MnBr3 [P-31m]
functional: HSE06 hybrid DFT
theoretical electronic band gap: 0.00 eV

Nb3W3Al2 [R32]
functional: r2SCAN meta-GGA
theoretical electronic band gap: 0.00 eV

cubic perovskite KTaO3
functional: HSE06@PBE
theoretical electronic band gap: 3.94 eV
lab value: band gap 3.6 eV (powder, diffuse reflectance absorption spectroscopy)

Ga3IrS3 [Cm]
functional: HSE06 hybrid DFT
theoretical electronic band gap: 2.56 eV

InSbO4 [P-421m]
functional: r²SCANh
theoretical electronic band gap: 2.50 eV

LuOI [P4/nmm]
functional: HSE06 hybrid DFT
theoretical electronic band gap: 4.20 eV

NaTl2YCl6 [I4/m]
functional: r²SCAN+rVV10
theoretical electronic band gap: 4.39 eV

LuCuCl4 [I41/a]
functional: HSE06 hybrid DFT
theoretical electronic band gap: 4.20 eV

Cd2GeSe4 [I-4]
functional: DD-r²SCANH with spin-orbit coupling
theoretical electronic band gap: 2.07 eV

ordered Cs0.6Na0.4Cl [P4/mmm]
functional: HSE06 hybrid DFT
theoretical electronic band gap: 5.84 eV

zinc-blende GaAs [F-43m], -2% biaxial strain in the (001) plane
functional: HSE06 hybrid DFT
theoretical electronic band gap: 1.51 eV
lab value: unstrained GaAs (zincblende, F-43m): band gap 1.43 eV

MgSn2F6 [P3m1]
functional: DD-r²SCANH with spin-orbit coupling
theoretical electronic band gap: 6.78 eV